DFT results

Formula  Symmetry  System  Theory  Remark  Result  lab value
InScY6  P4/mmm  -  r²SCAN  -  maximum local spin magnetic moment μ_spin within a sphere 0.41 Bohr magnetons  -
cubic zirconium nitride (100) grown on fcc copper(100), fit 3  -  -  r2SCAN+rVV10  -  W_sep 2.21 J/m^2; minimum atom–atom distance between film and substrate 2.16 Å; work function of ZrN minus that of Cu -2.45 eV  -
amorphous La2O3  -  substitutional In on the La site, mean over sites  HSE06  this method missed its lab check; a learned potential made the glass; only 1 of 5 sites gave a value  vertical level position in the gap measured from EV, charge change 0 to +1 -0.28 eV; E_CBM − ε_vert(0→+1) 4.91 eV; vertical level position in the gap measured from EV, charge change 0 to -1 4.69 eV; E_CBM − ε_vert(0→-1) 0.12 eV  -
Pd3CoTe8  C2/m  -  r2SCAN+rVV10  -  electric field gradient (EFG) Vzz at cobalt nuclei 1.69 ×10²¹ V/m²; asymmetry parameter of the electric field gradient at Co 0.28; modulus of the cobalt nuclear quadrupole coupling e²Qq/h 17.2 MHz; position of the highest-frequency peak in the cobalt NQR spectrum 3.65 MHz  -
WIn2N4  I-4  -  r²SCAN  -  magnetization M 0.00 Bohr magnetons per atom  -
Ga4Pt2ZrHf  Amm2  -  HSE06  -  V/N 16.7 Å³/atom  -
Ga9ScY2  P4/mmm  -  r²SCAN  -  electric field gradient (EFG) Vzz at yttrium nuclei 1.00 ×10²¹ V/m²; asymmetry parameter of the electric field gradient at Y 0.00; electric field gradient (EFG) Vzz at scandium nuclei -0.87 ×10²¹ V/m²; asymmetry parameter of the electric field gradient at Sc 0.00; modulus of the scandium nuclear quadrupole coupling e²Qq/h 4.63 MHz; position of the highest-frequency peak in the scandium NQR spectrum 0.992 MHz  -
Ag3SeF  P21/c  -  r²SCAN  -  m* of holes at 9° from the a-axis 0.37 m_e; mh* along b 0.74 m_e; mh* (9° from c*) 4.5 m_e  -
Al5P3Se3  Pmm2  -  r²SCAN  -  static dielectric constant κ 8.8  -
Zn2Pb3S5  C2/m  neutral H interstitial, 30-atom cell, from the pure elements  r2SCAN+rVV10  doubtful: it includes the strain energy of another functional's geometry  formation energy 0.93 eV  -
MnScCsI6  P312  -3% biaxial strain in the (0001) plane  HSE06  -  magnetization M 0.56 Bohr magnetons per atom  -
CS14  R-3m  -  LDA  -  V/N 22.4 Å³/atom  volume 25.30 Å³/atom (diffraction)
MgRu4Sn6  I-42m  -  r²SCAN  -  V/N 20.9 Å³/atom  -
Fe5Co4B glass  -  -  r²SCAN  a learned potential made the glass; some cells are partly ordered; this method failed its lab check  phonon thermal conductivity at 300 K 0.97 W/m·K  -
MoHfP  P-62m  -  r²SCAN  metallic, and in good metals electrons carry most of the heat  electronic thermal conductivity κe at 300 K estimated using the Wiedemann-Franz law 17 W/m·K; B/G ratio 1.68; longitudinal acoustic velocity 5.98 km/s; transverse wave speed cT 3.44 km/s; mean sound velocity vm 3.82 km/s; ΘD 455 K; minimum lattice thermal conductivity 1.1 W/m·K  -
YAl3N4  I-42m  -  DD-r2SCANH+SOC  -  calculated Eg^dir 4.877 eV  -
Gd2GeO5  C2/c  at 300 K  r²SCAN  -  upper cut-off frequency enclosing 50% of the integrated spectral thermal conductivity κ(ω) 42 1/cm; upper cut-off frequency enclosing 90% of the integrated spectral thermal conductivity κ(ω) 140 1/cm  -
Te3Se  Im-3m  -  r2SCAN+rVV10  -  G-modulus 8.6 GPa; tensile modulus 24.7 GPa; negative ratio of transverse to axial strain 0.43; ρ 6.53 g/cm³; hydrostatic bulk modulus 62.0 GPa; universal anisotropy factor AU 13  -
LiCa2C3H  P4/mbm  substitutional B on the C site, site 2d at 0 0.5 0, in the growth that favours it most  r2SCAN with HSE06 band edges  further charges may be stable  formation energy with the Fermi level at midgap 0.34 eV  -
Sn3Si2GeN8  Cm  -  r²SCAN  without LO-TO splitting  highest-frequency Γ mode without LO–TO splitting 889 1/cm  -
Cu2Bi2LaO4Se2  I4/mmm  -  r2SCAN+rVV10  -  N_4p(EF) of Se in states/(eV·Se atom) 0.60  -
Au4LaSr3  Im-3m  -  r²SCAN  -  ρ 9.11 g/cm³; energy above the lowest-energy combination of other phases 60 meV/atom; atomisation energy per atom 3.65 eV/atom; density of states at the Fermi level 0.71 per eV per atom  -
Na2SnS3  C2/m  -  HSE06  -  calculated Eg (direct) 2.77 eV  -
Sc2ZrCoCu2Al3  Amm2  (010) surface, 11.3 Å film  HSE06  doubtful: it includes the strain energy of another functional's geometry  surface energy γ 1.51 J/m^2  -
BNH2F2  Cmc21  -  r2SCAN+rVV10  -  convex hull distance ΔE_hull 17 meV/atom; atomisation energy per atom 4.73 eV/atom; ρ 2.37 g/cm³  -
IrMnLi2O6  C2  -  r2SCAN+U  -  mh* along b 2.1 m_e; a-axis hole effective mass 3.2 m_e  -
C5H3CdN5O2  P21/c  -  HSE06  -  calculated monolayer band gap 3.44 eV  -
BSiPN4  R3  -  r²SCAN  -  frequency of the lowest Γ-point optical mode (negative values denote imaginary frequencies) 199.2 1/cm; direction-averaged optical dielectric constant 3.555; direction-averaged n(0) 1.885; birefringence Δn (ne − no) -0.017  -
Ag3IrMg6  P21/m  -  r²SCAN  -  calculated band-gap energy (incl. SOC) 0.00 eV  -
MnBa2Te3  Pnma  -  r2SCAN+rVV10  -  coefficient of thermal expansion (CTE) in the a direction at 300 K 15.8 ppm/K; thermal expansion coefficient along the b axis at 300 K 14.6 ppm/K; axial thermal expansivity αc at 300 K 14.6 ppm/K  -
amorphous Zr16.9Al11.3Hf7O64.8  -  -  r2SCAN+rVV10  a learned potential made the glass  κ_min (Cahill-Pohl, 300 K) 1.1 W/m·K; Cahill-Pohl minimum thermal conductivity at high temperature 1.3 W/m·K; longitudinal acoustic (LA) sound velocity vLA 5.96 km/s; transverse sound velocity vt 3.13 km/s  -
Mn3Cu2Se4  P-43m  -  r²SCAN  -  G-modulus 18 GPa; tensile modulus 49 GPa  -